Calculated properties

Within r2SCAN+rVV10, K2GaAs2 (P21/c) is found to have a distance to the next valence band of 0.00 eV. LaWO4Br (No. 12) was studied in r²SCAN, where its mean Bader basin volume (La) equals 19.0 Å³, its mean Bader basin volume (W) equals 11.7 Å³, its mean Bader basin volume (O) equals 17.5 Å³ and its mean Bader basin volume (Br) equals 38.4 Å³. As measured, TlInSe2 (I4/mcm) has a volume of 27.90 Å³/atom (diffraction). tetragonal thallium indium diselenide (geometry optimized at the r²SCAN+rVV10 level) was studied in AFQMC (remark: in a supercell of 8 atoms, carried to the infinite crystal by the RPA), where its volume equals 27.8 Å³ per atom. Li7Cu (No. 12) was studied in GGA-PBEsol, where its density of states within about 0.2 eV of the Fermi level equals 0.431 states/eV per atom and its energy relative to the Cmmm structure equals 0.99 meV/atom. Within r²SCAN, NiPtF6 (R-3) (-1.5% biaxial strain in the (10-10) plane) is found to have a lowest optical phonon at the zone centre (negative if imaginary) of 167.0 cm⁻¹. UCoGa5 (No. 123) was studied in LDA, where its energy of formation equals -0.33 eV per atom. Within r2SCAN+rVV10, tin thiohypodiphosphate (No. 12) is found to have a gap slope with pressure of -336 meV/GPa, a theoretical gap slope with log volume of 5.20 eV, a theoretical least direct gap slope with log volume of 5.08 eV and a hydrostatic bulk modulus of 15.5 GPa. KBaBiWO6 (No. 216) was studied in r²SCAN, where its density equals 7.21 g/cm³, its energy above competing phases equals 51 meV/atom and its cohesive energy equals 5.28 eV/atom. Within r²SCAN, Y2Rh5AlB2 (No. 127) is found to have an electrons per atom (filled shells, Y 4d) of 2.0, a band centre from the Fermi level (filled shells, Y 4d) of -3.26 eV, an electrons per atom (filled shells, Rh 4d) of 8.3, a band centre from the Fermi level (filled shells, Rh 4d) of -3.04 eV, an electrons per atom (filled shells, Al 3p) of 2.2 and a band centre from the Fermi level (filled shells, Al 3p) of -3.18 eV. CoIr3 (No. 194) was studied in r²SCAN, where its states at the Fermi level per eV per atom of its element (Co 3d) equals 1.11 and its states at the Fermi level per eV per atom of its element (Ir 5d) equals 0.68. BaY(BO3)2 (No. 148) was studied in r²SCAN, where its states at the Fermi level per eV per atom of its element (Ba 5d) equals 0.084, its states at the Fermi level per eV per atom of its element (Y 4d) equals 0.10, its states at the Fermi level per eV per atom of its element (B 2p) equals 0.004 and its states at the Fermi level per eV per atom of its element (O 2p) equals 0.88. Al9PbBi2Sb7Te (No. 160) (temperature: 300) was studied in Boltzmann equation in r2SCAN, where its mean lattice thermal conductivity at 300 K by the Boltzmann equation in r2SCAN equals 6.01 W/(m K), its lattice thermal conductivity in r2SCAN at 300 K in the worst direction equals 1.29 W/(m K), its ratio of the lattice thermal conductivity in r2SCAN at 300 K in the best direction to that in the worst equals 6.5, its mean width of the phonons, as a share of their frequency, in r2SCAN at 300 K equals 0.7 % and its share of the lattice thermal conductivity that is tunnelling between modes at 300 K by the Boltzmann equation in r2SCAN equals 2.50 %. tin monophosphide (No. 123) was studied in r²SCAN, where its interband ε2 (3 eV) equals 16 and its interband ε2 (5 eV) equals 6.8. Within HSE06 with spin–orbit coupling, hole carriers in IrBiAs (No. 14) is found to have a Seebeck coefficient at 300 K (doping 1e+18 per cm³) of 477 μV/K, a Seebeck coefficient at 300 K (doping 1e+19 per cm³) of 282 μV/K, a Seebeck coefficient at 300 K (doping 1e+20 per cm³) of 119 μV/K and a Seebeck coefficient at 300 K (doping 1e+21 per cm³) of 36 μV/K. La3Pd4Si2 (No. 12) was studied in r²SCAN, where its reflectance (450 nm) equals 42 %, its reflectance (550 nm) equals 45 %, its reflectance (633 nm) equals 50 % and its reflectance (650 nm) equals 50 %. SrPdGe2 (No. 63) was studied in r²SCAN, where its energy of formation equals -0.67 eV per atom. Mg2Ni10As3P (No. 5) (+3% (010) biaxial strain) was studied in CHGNet 0.3.0 (machine-learned potential), where its volume equals 13.3 Å³ per atom. A substitutional Ru impurity at the Ti site (RuTi) in tialite (aluminum titanate) (25% Ru substitution) was studied in HSE, where its lattice constant a equals 3.611 Å, its lattice constant b equals 9.359 Å, its lattice constant c equals 9.630 Å, its mean distance from the doped site to its 6 nearest neighbours equals 1.979 Å and its change in volume per atom equals 0.689 %. Within r2SCAN+rVV10, CsAg3HfS4 (No. 215) is found to have an energy above hull of 110 meV/atom, a cohesive energy of 4.11 eV/atom, a density of 4.86 g/cm³ and a formation energy with spin-orbit coupling of -0.858 eV/atom. Within r2SCAN+U, Sr3CaFe4O12 (No. 38) is found to have a density of 5.30 g/cm³. C6H14Cl5MoN2O2 (No. 2) was studied in r2SCAN+rVV10, where its energy of formation equals -0.51 eV per atom. The (0001) surface of NiGeO3 (R-3) (9.1 Å film) was studied in HSE, where its theoretical band gap equals 4.34 eV. Within r²SCAN, calcium scandate (No. 62) is found to have a rms displacement at 298 K (Ca, a) of 0.079 Å, a rms displacement at 298 K (Ca, b) of 0.071 Å, a rms displacement at 298 K (Ca, c) of 0.077 Å, a rms displacement at 298 K (Sc, a) of 0.065 Å, a rms displacement at 298 K (Sc, b) of 0.059 Å and a rms displacement at 298 K (Sc, c) of 0.062 Å. Cs3RbBr4 (No. 65) was studied in revTPSS, where its theoretical smallest direct gap equals 4.777 eV. In the lab, Sb2Se3 (Pnma) shows a formation enthalpy of -128.7 kJ/mol (298.15 K, weighted average of two determinations, calorimetry). Within rev-vdW-DF2, rhombohedral Sb2Se3 (R-3m) is found to have an energy of formation of -0.26 eV per atom. Within BEEF-vdW, NiPdSn2S6 (No. 8) is found to have a theoretical smallest direct gap of 1.018 eV. Within r2SCAN+rVV10 with HSE06 band edges, a substitutional As impurity at the Se site (AsSe) in Hg2P2Se6 (No. 15) (8f position, fractional coordinates 0.13, 0.2, 0.61, synthesis conditions most favouring the defect) is found to have a formation energy with Fermi level in mid gap of 0.67 eV. Within HSE, SnGe3Si6 (No. 44) (-1.5% (100) biaxial strain) is found to have a theoretical smallest direct gap of 0.453 eV, an energy relative to the unstrained cell of 6.054 meV/atom and a mean in-plane stress, positive in tension of -2.968 GPa. When ZrFe2 (Fd-3m) is measured, a = 7.074 Å (C15 Laves, polycrystal, X-ray diffraction). C15 ZrFe2 (No. 227) was studied in LDA, where its lattice constant a equals 6.792 Å. silicon diselenide (No. 140) was studied in r2SCAN+rVV10 and r2SCAN, where its electron Frohlich coupling equals 0.524, its electron polaron binding equals 26 meV, its electron polaron mass equals 0.63 m_e, its hole Frohlich coupling equals 0.833, its hole polaron binding equals 42 meV and its hole polaron mass equals 1.7 m_e. amorphous Si88N12 at 2.424 g/cm³ was studied in r2SCAN+rVV10 (remark: a learned potential made the glass; this method failed its lab check; its conductivities tend to be low), where its Allen-Feldman thermal conductivity (100 K) equals 0.461 W/(m K), its Allen-Feldman thermal conductivity (150 K) equals 0.618 W/(m K), its Allen-Feldman thermal conductivity (200 K) equals 0.708 W/(m K), its Allen-Feldman thermal conductivity (250 K) equals 0.762 W/(m K), its Allen-Feldman thermal conductivity (400 K) equals 0.834 W/(m K) and its Allen-Feldman thermal conductivity (500 K) equals 0.853 W/(m K). SiP4Se7 (No. 164) was studied in PBE0-1/3+SOC, where its theoretical smallest direct gap equals 0.643 eV.